Sr2CdIrO6 (space group C2/m) | r2SCAN meta-GGA | conduction-band effective mass 3.50 mₑ
C6H4N2O2S (space group P21/c) | r²SCAN+rVV10 | conduction-band effective mass 9.10 mₑ
MgPb2Cs3Br9 (space group P-3m1) | r²SCAN+rVV10 | conduction-band effective mass 0.37 mₑ
MgPb3TeS2Se (space group P1), at 1 GPa | r2SCAN meta-GGA | conduction-band effective mass 0.27 mₑ
BiBr2Cl (space group C2/m) | r²SCAN+rVV10 | conduction-band effective mass 0.83 mₑ
Ba12Cl5F19 (space group P-62m) | r2SCAN meta-GGA | conduction-band effective mass 0.69 mₑ
PuLiSbS4 (space group Imma) | r²SCAN+rVV10 | conduction-band effective mass 13.00 mₑ
α-BiI | r²SCAN+rVV10 | conduction-band effective mass 0.23 mₑ
Na2PtF6 (space group P-3m1) | rev-vdW-DF2 (remark: doubtful) | conduction-band effective mass 1.74 mₑ
VInO4 (space group I41/a) | rMS-RPBEl | conduction-band effective mass 1.06 mₑ
La2OTeS (space group Ima2) | r²SCAN+D3(BJ) | conduction-band effective mass 0.46 mₑ
Sc2La4O9 (space group P-3m1) | r²SCAN+D3(BJ)-ATM | conduction-band effective mass 1.90 mₑ
Tl6TeO6 (space group R-3) | r2SCAN meta-GGA | conduction-band effective mass 0.81 mₑ
BeAg2GeS4 (space group I-4) | SOGGA | conduction-band effective mass 0.20 mₑ
RbScSbH (space group P3m1) | HLE17 (remark: doubtful) | conduction-band effective mass 1.40 mₑ
RbLaIn2Cl6 (space group R3) | HSE06 hybrid DFT | conduction-band effective mass 1.05 mₑ
RhTiP (space group F-43m) | HSE06 hybrid DFT | conduction-band effective mass 0.57 mₑ
Ba2HCl3 (space group Ibam) | r²SCAN+rVV10 | conduction-band effective mass 1.10 mₑ
Y2InScN4 (space group Cm) | DFT (PBEsol) | conduction-band effective mass 0.37 mₑ
CsLuS2 (space group P63/mmc) | r²SCAN+rVV10 | conduction-band effective mass 0.46 mₑ
NiTl2Br5 (space group I4mm) | r²SCAN+U+rVV10 | conduction-band effective mass 0.69 mₑ
NaNCO (space group R-3) | r²SCAN+D3(BJ) (remark: doubtful) | conduction-band effective mass 2.70 mₑ
wurtzite GaAs (space group P63mc) | DFT (PBEsol) | conduction-band effective mass 0.03 mₑ [experimental value: GaAs (zinc blende, F-43m): electron mass = 0.067 m_e (literature value)]
Cd2Si2P3Sb (space group C2) | r²SCAN+D3(BJ)-ATM | conduction-band effective mass 0.23 mₑ
C12H14O2 (space group P-1) | r²SCAN+rVV10 | conduction-band effective mass 5.40 mₑ
BaZn2SiGeO7 (space group P21/m) | r2SCAN meta-GGA | conduction-band effective mass 0.41 mₑ
NbCs2O3F (space group I4mm) | vdW-DF3-opt1 | conduction-band effective mass 0.44 mₑ
KMnBr5 (space group P-1) | r²SCAN+U+rVV10 | conduction-band effective mass 2.00 mₑ
Zn2CdMgTe4 (space group R3m) | DFT (PBEsol) | conduction-band effective mass 0.09 mₑ
orthorhombic SiP2 (space group Pnma) | DFT-LDA | conduction-band effective mass 0.33 mₑ
C9H10BrNO4S (space group P-1) | r²SCAN+rVV10 | conduction-band effective mass 6.50 mₑ
CsSbSiS4 (space group P21/m) | r²SCAN+rVV10 | conduction-band effective mass 0.59 mₑ